Q: What does r2SCAN give for Ta3V [#65]?
A: The net spin moment is 0.00 Bohr magnetons per atom.

Task: estimate the HSE06 result for N on O's site in amorphous ZnSnO3 (remark: this method missed its lab check; a learned potential made the glass).
Answer: standard deviation over sites of the vertical charge transition level above the VBM, charge -1 to 0 0.21 eV

Task: estimate the HSE06 + SOC result for In0.0625Al0.9375As/Ge on GaAs(110) (remark: this method failed a lab check: barrier for electrons).
Answer: conduction band step from the first layer to the second layer -0.030 eV

Q: What does HSE06 give for Cs2CaCe2S6 [#12]?
A: The computed Eg is 2.47 eV.

In experiments on Ga2O3 (C2/m), the Young's modulus is 209.3 GPa (single crystal, resonant ultrasound spectroscopy). In experiments on Ga2O3 (β, C2/m), the shear modulus is 88 GPa (Voigt average from measured single-crystal stiffnesses).
Q: What does r2SCAN give for Ga2O3 [#60]?
A: The G is 108 GPa and the Young's modulus is 281 GPa.

Task: estimate the r²SCAN + SOC result for Zn4TeSe3 [#215].
Answer: depth of the split-off band below the valence-band maximum 0.53 eV, valence-band spin splitting 0.00 meV and energy separation of the spin-split conduction bands 0.00 meV

Q: What does r2SCAN give for Ba4CaZn5 [P4/mmm]?
A: The Drude plasma energy ħΩ_p is 3.98 eV, the square root of the mean-square Fermi velocity is 5.16 ×10⁵ m/s, the λ × ρ0 is 17.2 ×10⁻¹⁶ Ω m², the ωp,min is 3.08 eV, the highest plasma frequency ωp in any direction is 4.36 eV and the ρλ along the most favorable axis is 13.9 ×10⁻¹⁶ Ω m².

Q: What does r2SCAN give for P as a dilute alloying solute in ScGe [#63] (remark: it replaces Ge)?
A: The E_sol at the solubility limit is 0.88 eV and the ΔV on adding the solute is -4.0 Å³ per solute atom.

Task: estimate the r²SCAN+rVV10 result for the rock-salt TbAs(100)/orthorhombic ScAlN2(110) [wurtzite (10-10)] interface (remark: this method failed a lab check: work of separation).
Answer: W_sep 1.20 J/m2

Q: What does r2SCAN give for MgAl7 [#225]?
A: The Re εr at 633 nm wavelength is -54 and the imaginary part of the dielectric function at 633 nm is 44.

Task: estimate the r2SCAN result for Bi2S3 [#159] (ε_biax = +0.8% in the (0001) plane).
Answer: E_strained − E_unstrained 0.480 meV per atom and ⟨σ∥⟩ (tension positive) 0.437 GPa

Task: estimate the r²SCAN+rVV10 result for C15H8BrCl2FO [#7].
Answer: bromine 4p occupation number per atom 5.0, Br 4p-band center vs. VBM (occupied states) -2.11 eV, chlorine 3p occupation number per atom 5.0, Cl 3p-band center vs. VBM (occupied states) -3.34 eV, fluorine 2p occupation number per atom 5.2 and F 2p-band center vs. VBM (occupied states) -6.15 eV

Q: What does r²SCAN+D3(BJ) give for GeSn2S4Se2 [C2/m]?
A: The harmonic mean of the directional hole effective masses is 1.582 m₀.

Task: estimate the SCAN0 result for RbYSe2 [#160].
Answer: computed Eg 3.94 eV

Q: What does r2SCAN give for VNiPt [#47]?
A: The stiffness coefficient c12 is 202 GPa, the stiffness coefficient c13 is 119 GPa, the stiffness coefficient c22 is 324 GPa, the stiffness coefficient c23 is 212 GPa and the stiffness coefficient c33 is 422 GPa.

Task: estimate the r²SCAN+U+rVV10 shifted to the HSE06 gap result for Fr4FeSbCl12 [#123].
Answer: ordinary-ray index of refraction at a wavelength of 589 nm 1.96 and n (E ∥ c, λ = 589 nm) 1.97

Q: What does r²SCAN+rVV10 give for Ag3SbSe4 [#31]?
A: The lattice vibrational free energy at 50 K is 19 meV per atom, the lattice vibrational free energy at 100 K is 10 meV per atom, the lattice vibrational free energy at 200 K is -22 meV per atom, the lattice vibrational free energy at 298 K is -65 meV per atom, the lattice vibrational free energy at 600 K is -242 meV per atom and the lattice vibrational free energy at 1000 K is -536 meV per atom.

Q: What does r²SCAN with the coupling to phonons give for Ti4SiC2 [#63]?
A: The r2SCAN Sommerfeld coefficient is 9.47 mJ/(mol K²).

Q: What does r2SCAN give for the (110) surface plane of Nd3BiO6 [#206]?
A: The surface energy σ is 0.93 J/m2.

Q: What does r2SCAN give for the (10-12) surface of ZrBeB [P63/mmc]?
A: The surface energy σ is 2.45 J/m2.

Task: estimate the mTASK result for wolframite-type MgWO4 [P2/c] (remark: doubtful).
Answer: harmonic mean of the directional hole effective masses 2.547 m₀

Q: What does rVV10 give for HfZrS2Te2 [Cm]?
A: The lowest optical-branch frequency at the BZ center (negative for an imaginary mode) is 59.59 cm-1.

Task: estimate the r²SCAN+rVV10 shifted to the HSE06 gap result for C17H20Br2O [#4].
Answer: n∞ 1.73, high-frequency dielectric constant 2.99, refractive index at 589 nm 1.76, birefringence in the long-wavelength limit 0.140, birefringence Δn at 589 nm 0.157 and Abbe coefficient 32

Q: What does r²SCAN with HSE06 band edges give for C_N in Ca4TiN4 [#2] (2i position, fractional coordinates 0.12, 0.17, 0.57)?
A: The number of unpaired spins in charge state +1 is 2, the number of unpaired spins in charge state 0 is 1 and the number of unpaired spins in charge state -1 is 0.00.

Task: estimate the r2SCAN result for Fe5Co [P-1].
Answer: logarithmic derivative of the magnetic moment with respect to volume 0.50 and B 188 GPa

Q: What does r²SCAN+rVV10 give for the MgCO3(10−14) (calcite structure)/Pb(111) interface (remark: this method failed a lab check: a work of adhesion's change between two substrates)?
A: The W_sep is 0.290 J/m2, the work of adhesion (lesser of the work of separation and twice the metal surface energy) is 0.291 J/m2 and the equilibrium contact angle is 112 °.

Q: What does r²SCAN with HSE06 band edges give for K_Ba in Ba4TiN4 [#2] (2i site at (0.25, 0.73, 0.46), in equilibrium with the host's decomposition products)?
A: The defect formation energy ΔHD,q (q = 0, EF = EV) is 1.61 eV and the defect formation energy ΔHD,q (q = -1, EF = EV) is 1.63 eV.

Task: estimate the r2SCAN result for the (110) surface plane of Mg2Ga2Al3 [#12] (11.2 Å thin film).
Answer: E_vac − EF 3.68 eV

Task: estimate the r2SCAN result for LaNiRhSnP [#129].
Answer: rhodium 4d occupation number per atom 8.5, normalized first moment of the occupied Rh 4d projected density of states about EF -2.55 eV, tin 5s occupation number per atom 1.3, normalized first moment of the occupied Sn 5s projected density of states about EF -8.12 eV, tin 5p occupation number per atom 2.6 and normalized first moment of the occupied Sn 5p projected density of states about EF -3.67 eV

Q: What does HSE06 give for K2Hg(TeO3)2 [#2]?
A: The computed Eg is 4.09 eV.

Task: estimate the PET-OMat-S (machine-learned potential) result for ScZrCu6 [#123].
Answer: Voigt–Reuss–Hill shear modulus 35.73 GPa, Hill-averaged Young's modulus 98.55 GPa, c11 183.5 GPa, c12 94.89 GPa, c13 126.3 GPa and c33 160.1 GPa

Q: What does r2SCAN give for the (100) surface of SrZn5 [Pnma] (ending in half a plane of Zn over Sr)?
A: The E_vac − EF is 3.06 eV.